Q: What does PBE give for NiAs-type PtSn (-3.6% isotropic strain within the (0001) plane)?
A: The density of states within about 0.2 eV of the Fermi level is 0.420 states/eV per atom, the mean Fermi velocity is 8.215 10⁵ m/s, the energy relative to the unstrained cell is 41.66 meV/atom and the mean in-plane stress, positive in tension is -8.660 GPa.

Q: What does r2SCAN give for lanthanum aluminum germanide (LaAlGe) (space group I4$_{1}$md, no. 109) (under an applied pressure of 0.5 GPa) (remark: doubtful)?
A: The density of states within about 0.2 eV of the Fermi level is 0.184 states/eV per atom.

Q: What does r2SCAN give for D022 vanadium trialuminide (uniaxial [110] strain of -2.4%) (remark: doubtful)?
A: The density of states within about 0.2 eV of the Fermi level is 0.152 states/eV per atom.

Q: What does PBE give for intermetallic Pd$_{2}$Au (space group Cmcm, no. 63) (under an applied pressure of 2 GPa)?
A: The density of states within about 0.2 eV of the Fermi level is 1.216 states/eV per atom.

Q: What does PBE give for Nb$_{2}$AlC MAX phase (under an applied pressure of 2 GPa)?
A: The density of states within about 0.2 eV of the Fermi level is 0.400 states/eV per atom.

Q: What does LDA give for a 2D sheet of HfSTe (2L, parallel orientation, S eclipsing S)?
A: The density of states within about 0.2 eV of the Fermi level is 0.244 states/eV per atom.

Q: What does AM05 give for Ti2AlN (space group P63/mmc)?
A: The density of states within about 0.2 eV of the Fermi level is 0.465 states/eV per atom.

Task: estimate the r2SCAN result for A15 Nb3Os (space group Pm-3n).
Answer: density of states within about 0.2 eV of the Fermi level 0.610 states/eV per atom

Task: estimate the r2SCAN result for antifluorite diiridium phosphide.
Answer: density of states within about 0.2 eV of the Fermi level 0.262 states/eV per atom, mean Fermi velocity 11.20 10⁵ m/s, Drude plasma energy (mean over directions) 7.934 eV and resistivity times mean free path, ρλ (mean over directions) 9.211 10⁻¹⁶ Ω m²

Q: What does rVV10 give for intermetallic RuPtAgGa (space group F-43m, no. 216)?
A: The density of states within about 0.2 eV of the Fermi level is 0.976 states/eV per atom and the mean Fermi velocity is 3.259 10⁵ m/s.

Task: estimate the vdW-DF-cx result for fluorite-type cobalt disilicide (space group Fm-3m, no. 225) (under an applied pressure of 10 GPa).
Answer: density of states within about 0.2 eV of the Fermi level 0.329 states/eV per atom and mean Fermi velocity 7.679 10⁵ m/s

Q: What does r2SCAN give for Hf3MoN4 (space group P-6m2)?
A: The density of states within about 0.2 eV of the Fermi level is 0.483 states/eV per atom, the shear modulus (Hill average) is 129.8 GPa, the Young's modulus (Hill average) is 338.7 GPa, the elastic constant C11 is 514.6 GPa, the elastic constant C12 is 172.8 GPa and the elastic constant C13 is 168.8 GPa.

Task: estimate the PBE result for LaAl2Ge2 (space group P-3m1) (+1% uniaxial strain along [0001]).
Answer: density of states within about 0.2 eV of the Fermi level 0.362 states/eV per atom, energy relative to the unstrained cell 0.669 meV/atom and uniaxial stress, positive in tension 0.807 GPa

Q: What does LDA give for platinum (Pt) (space group Fm-3m, no. 225) (under an applied pressure of 6 GPa)?
A: The density of states within about 0.2 eV of the Fermi level is 1.746 states/eV per atom, the mean Fermi velocity is 4.475 10⁵ m/s, the Drude plasma energy (mean over directions) is 9.093 eV and the resistivity times mean free path, ρλ (mean over directions) is 3.384 10⁻¹⁶ Ω m².
In the lab, Pt (Fm-3m) at ambient pressure shows a plasma energy of 5.15 eV (Drude fit by eye to infrared optical constants).

Q: What does PBE give for the platinum telluride PtTe (space group P6$_{3}$/mmc, no. 194) (at the lattice parameters of ZrTe) (remark: doubtful)?
A: The density of states within about 0.2 eV of the Fermi level is 0.783 states/eV per atom and the mean Fermi velocity is 4.896 10⁵ m/s.

Task: estimate the revPBE result for L12 Pt$_{3}$In.
Answer: density of states within about 0.2 eV of the Fermi level 0.791 states/eV per atom and mean Fermi velocity 3.778 10⁵ m/s